Calculations on rocksalt AsSc (Fm3̄m) with r2SCAN meta-GGA yield an atomic volume of 20.5 Å3/atom. Experimentally, it has a volume of 20.39 Å³/atom (diffraction).
With PET-OMAD-S (machine-learned potential), we obtain for ordered In₀.₅Al₀.₅Sb (P3m1) a single-crystal elastic constant C44 of 19.77 GPa, a Poisson's ratio (Voigt–Reuss–Hill average) of 0.292, a Vickers hardness (empirical model) of 3.363 GPa, a longitudinal acoustic velocity (polycrystalline average) of 3.877 km s⁻¹, a transverse sound velocity v_t of the polycrystalline aggregate of 2.101 km s⁻¹ and a Debye temperature from elastic constants of 220.6 K.
Calculations on hcp Hf with DFT-LDA yield a lowest optical phonon frequency at Γ (imaginary shown as negative) of 72.31 1/cm.
Calculations on delta-H₂Ti with r2SCAN meta-GGA yield a density of states within about 0.2 eV of the Fermi energy of 0.552 states/eV per atom, a mean Fermi velocity ⟨v_F⟩ of 1.981 10⁵ m/s, a polarization-averaged intraband plasma energy of 2.952 eV and a directionally averaged resistivity–mean free path product of 10.87 10⁻¹⁶ Ω m².
Calculations on Ag₂SrTe₄Tl (I4mm) with r2SCAN+rVV10 yield an atomic volume of 29.2 Å3/atom.
With DFT (PBEsol), we obtain for the (112̄0) face of CoMnNi (P3m1) (4.9 Å slab) (remark: doubtful) a surface energy of 2.73 J/m².
With r2SCAN meta-GGA, we obtain for Cd₄Cl₆O₁₃Te₆ (P1̄) an optical permittivity ε_opt of 4.23.
Calculations on L21 AlCo₂Fe with DFT (PBE) yield an atomic volume of 11.6 Å3/atom.
With r2SCAN meta-GGA, we obtain for ordered Si₀.₂₅Ge₀.₇₅O₂ (C2) (uniaxially strained by -1% along [010]) a m_e* of 0.49 m_0.
Calculations on GdH₁₂LaN₆ (R3̄) with PET-OMat, harmonic (on a structure that the potential relaxed and DFT didn't) yield a lowest Γ-point optical phonon frequency from a machine-learned potential (negative if imaginary) of 31 1/cm, a MLIP highest zone-center phonon frequency without the non-analytical correction of 3409 1/cm, a phonon ω_min over cell-doubling q (ML potential, < 0 if imaginary) of 1 1/cm, a largest imaginary phonon frequency from a machine-learning potential (given as negative, 0 if none) of 0 1/cm, a highest phonon frequency from a machine-learned interatomic potential of 3409 1/cm and a ⟨ω_ph⟩ (ML potential) of 1036 1/cm.
Calculations on As₂CsLiMn₂ (P4/nmm) (element: Mn) with r2SCAN+U+V yield a mean U_LR (r2SCAN) of 4.95 eV and a mean extended Hubbard parameter V for metal–ligand pairs (r2SCAN, linear response) of 0.16 eV.
Calculations on Chevrel-phase Mo₆S₈Y with r2SCAN, from the Fermi surface yield a directionally averaged Drude plasma energy of 1.48 eV.
With DFT (PBEsol), we obtain for face-centered tetragonal In (pressure: 4 GPa) (remark: doubtful) a direction-averaged CLTE at room temperature of 19.52 ppm/K and a Grüneisen γ(300 K) of 2.147. Experimentally, In (I4/mmm) at ambient pressure has a Grüneisen parameter of 2.24 (at normal volume (V/V0 = 1)). Experimentally, In (face-centered tetragonal, I4/mmm) at ambient pressure has a linear thermal expansion coefficient of 32.1 10⁻⁶/K (293 K).
With SevenNet-l3i5+D3(BJ) (machine-learned potential), we obtain for a 2D slab of MgO₆Sn₅ (Pmm2) (2 ML) a cleaving energy of 0.45 J/m².
Calculations on In5Al3N8 (C2/m) (+1% biaxial strain in the (010) plane) with DFT (PBEsol) yield an atomic volume of 11.2 Å3/atom.
With r2SCAN+rVV10, we obtain for ClLa₂Ni₂ (P6̄m2) a formation energy of -1.00 eV/atom.
Calculations on the (112̄6) face of Br₆Cu₂Zr (R3̄) with band alignment (HSE06, as a correction to r2SCAN+rVV10) yield a lowest energy barrier for charge injection from rutile-phase TiO₂ with the HSE06 hybrid functional of -1.36 eV, a ΔE_c vs rutile TiO₂ (HSE06, most stable face) of 0.52 eV and a HSE06 hole injection barrier from rutile TiO₂ of -1.36 eV.
With r2SCAN meta-GGA, we obtain for ScMgNi2H6 (Amm2) an atomic volume of 7.8 Å3/atom.
With r2SCAN+rVV10, we obtain for Cs2ThCl6 (P-3m1) a D_calc of 4.01 g/cm³, an energy above the lowest-energy combination of other phases of -80 meV/atom and an E_coh of 4.32 eV/atom.
With DFT (PBEsol), we obtain for NiAs-type IrSn (P6₃/mmc) ((0001) plane strained biaxially by +1.6%, remaining dimensions unchanged) a phonon-limited basal-plane resistivity at room temperature of 8.403 micro-ohm cm, a phonon-limited resistivity along the c axis at room temperature of 17.75 micro-ohm cm, an electron-phonon coupling strength λ of 0.322 and an electron mean free path (EMFP) at room temperature of 11.48 nm.
With r2SCAN meta-GGA, we obtain for Lu (P63/mmc) (+3% biaxial strain in the (0001) plane) a ρ(300 K) of 45.8 micro-ohm cm. As measured, unstrained Lu (hcp, P63/mmc) has a resistivity of 58.2 μΩ cm (298 K).
With r2SCAN+rVV10, we obtain for KAgCl2 (Pmn21) a formation energy of -1.45 eV/atom.
With r2SCAN, static, by perturbation theory, we obtain for Be₄Na₁₀O₁₇Si₄ (P4̄3m) a largest static nonlinear optical coefficient d for parallel polarisations of 0.31 pm/V and a static Kurtz–Perry effective NLO coefficient d_KP of 0.22 pm/V.
With r2SCAN+rVV10, we obtain for AgCl (F-43m) a D_calc of 4.55 g/cm³ and an E_coh of 2.82 eV/atom. When AgCl (Fm-3m) is measured, the cohesive energy is 127.2 kcal/mol (298 K). When AgCl (face centered cubic, Fm-3m) is measured, the density is 5.56 g/cm³.